GaFe4 (I4/m, #87); r²SCAN; cell volume per atom: 12.2 Å³ per atom
crystalline Pd3Mo gate electrode on a-Al2O3, with 2 O/nm² at the interface; r²SCAN (remark: a learned potential made the glass; this method failed its lab check); effective work function: 5.030 eV
CrAlF5 (Immm, #71); r²SCAN+U; a-axis hole effective mass: 1.5 mₑ
AgGeF5 (C2/c, #15); r²SCAN; energy above the convex hull: 18 meV atom⁻¹; cohesive energy Ec: 3.82 eV per atom; crystal density: 4.61 g/cm3
a-B0.8Zn0.2O1.4/GaN interface; r²SCAN with hybrid band edges (remark: a learned potential made the glass); VBO (hole barrier): 1.905 eV
BaSrNF (R3m), (11-20) surface, ending in BaSrNF over BaSrNF, from the bulk band edges; HSE06; E_vac − E_VBM: 2.43 eV
BaZn2As2O8 (P2_1/c, #14), point defect K_Ba, defect formation energy minimized over growth conditions; r²SCAN with HSE06 band edges; energy of formation for net charge +1 with the electron chemical potential at the VBM: 1.57 eV; energy of formation for net charge 0 with the electron chemical potential at the VBM: 1.61 eV; energy of formation for net charge -1 with the electron chemical potential at the VBM: 3.10 eV
Pd12ZrLa3 (P4/mmm, #123); r²SCAN; ħω_p (intraband, unscreened): 3.79 eV; lowest-energy plasmon: 0.98 eV; width of the transparent window on the high-energy side of the plasmon: 0.00 eV; solar absorptivity of the opaque material: 51 %; VLT (10 nm film): 14 %; hyperbolic bandwidth: 0.00 eV
TmTe3 (Cmcm); r²SCAN+rVV10; reflectance dip wavelength: 460 nm; minimum reflectance of the dip: 25 %
CoP2O6 (C2/c, #15); r²SCAN+U and HSE06; high-frequency dielectric constant: 2.67; ionic dielectric constant: 3.11; refr. index: 1.63; birefringence Δn: 0.019; normal-incidence reflectance below the band gap: 0.058; electronic polarisability: 9.16 Å³ per formula unit
Au2AgRhLa4 (R-3m, #166); r²SCAN; formation energy from the elements: -0.67 eV per atom
Te3SeO8 (P-1); r²SCAN+rVV10 and r²SCAN; position of the strongest infrared absorption band: 584 cm-1; absolute infrared intensity of the most intense band: 2293 km/mol; summed IR intensity ΣI_IR: 12616 km/mol; wavenumber of the highest-lying longitudinal polar phonon: 824 cm-1
TiRh2Ag2S6 (C2/m, #12); r²SCAN; cell volume per atom: 18.7 Å³ per atom
Zn2GeTe4 (I-42m, #121), conduction electrons; HSE06 with spin–orbit coupling; maximum PF/τ at 300 K with a Seebeck coefficient of at least 100 μV/K in magnitude: 2.8 ×10¹⁰ W/(m K² s); maximum PF/τ at 600 K with a Seebeck coefficient of at least 100 μV/K in magnitude: 16 ×10¹⁰ W/(m K² s)
Co3AlSi5 (C2/c); r²SCAN; imaginary part of the interband dielectric function at 0.5 eV: 78; imaginary part of the interband dielectric function at 0.75 eV: 32; imaginary part of the interband dielectric function at 1 eV: 14; imaginary part of the interband dielectric function at 1.25 eV: 7.3; imaginary part of the interband dielectric function at 1.5 eV: 7.4; imaginary part of the interband dielectric function at 2 eV: 6.0
wolframite-type NbGaO4; PBEsol; cell volume per atom: 10.6 Å³ per atom [expt.: NbGaO4 (C2): volume 12.59 Å³/atom (diffraction)]
PdIrRhNi (P4mm, #99); r²SCAN; Ni 3d orbital occupancy per atom: 8.7; occupied Ni 3d band center relative to the Fermi level: -1.98 eV; Rh 4d orbital occupancy per atom: 8.2; occupied Rh 4d band center relative to the Fermi level: -3.00 eV; Ir 5d orbital occupancy per atom: 7.8; occupied Ir 5d band center relative to the Fermi level: -3.85 eV
CaYPS (R3m); r²SCAN shifted to the HSE06 gap; calculated E_onset − Eg: 0.73 eV; E_onset (direct absorption, α = 10/μm): 2.29 eV; direct contribution to the absorption coefficient at 589 nm: 5.9 per μm; theoretical maximum power conversion efficiency of a 0.5 μm thick solar cell from direct absorption: 12.7 %
In2Y4O (I4/mmm, #139), (103)-oriented surface, YO termination above In and, on the other side, In termination above 3 Y; r²SCAN; surface energy γ̄ (mean of top and bottom surfaces): 1.21 J/m^2; mean direction-averaged surface stress (tensile positive): 0.7 N/m
NaSnAsSe3 (P21/m); r²SCAN+rVV10; calculated spin-orbit-corrected direct band-gap energy: 0.47 eV
Cd3Be2SeS4 (Cm, #8); r²SCAN; me*: 0.23 mₑ
a-(Ti0.85Hf0.15)O2; r²SCAN with HSE06's shift (remark: a learned potential made the glass); calculated Tauc gap energy ET: 4.095 eV; real part of the refractive index at 633 nm: 2.368
ZnGaInO4 (P2/m, #10), W_In-F_i complex, atomically ordered alloy; r²SCAN (remark: F_i can rearrange into a lower defect); binding energy Eb for W_In (q = +2) + F_i (q = -1) → (W_In-F_i) (q = +1) (energy cost of separating the pair): 1.16 eV
ScBi2O6 (P-62m, #189); r²SCAN; magnetic moment: 0.00 Bohr magnetons per atom
Pt4BaB4 (I4/m, #87), (001)-oriented surface, film thickness 7.0 Å; HSE06 (remark: doubtful: the cells may differ in a second way, such as a distortion that only some of them made, so their differences needn't come from the stated change); workfunction: 3.69 eV
PaCe2Tl2S6 (C2/m, #12); r²SCAN+rVV10; energy above the convex hull: 71 meV atom⁻¹; cohesive energy Ec: 5.22 eV per atom; crystal density: 5.59 g/cm3; E_form (SOC): -1.684 eV per atom
AlInCu2S4 (I-42m, #121); HSE06 with spin–orbit coupling; S (undoped, 900 K): -612 μV K⁻¹
As4S3 (Pnma, #62), (100)-oriented surface; r²SCAN+rVV10; surface formation energy: 0.18 J/m^2
Mg6CuCaO8 (P4/mmm, #123); r²SCAN+U; cell volume per atom: 9.9 Å³ per atom
Ti5Ge3 (P6_3/mcm, #193), at T = 600 K; r²SCAN; phonon frequency below which 50% of the heat is carried: 97 cm-1; phonon frequency below which 90% of the heat is carried: 241 cm-1
cubic AlP(110) on top of tetragonal ZnSiAs2(110); r²SCAN+rVV10; work of separation W_sep: 2.00 J/m^2; minimum film–substrate interatomic distance: 2.29 angstrom; interfacial dipole: -0.11 eV
LiCu2 (Fd-3m), (100) surface; r²SCAN; workfunction: 3.89 eV